First-principles data

| Compound | Space group | Functional | Mean atomic volume [A^3/atom] | measured |
|---|---|---|---|---|
| La-Pd-In compound LaPd4In2 | No. 139 | r²SCAN | 19.3 | - |
| YCuS2 | P3m1 | r²SCAN | 20.2 | YCuS2 (Pnma): volume = 21.06 Å³/atom (diffraction) |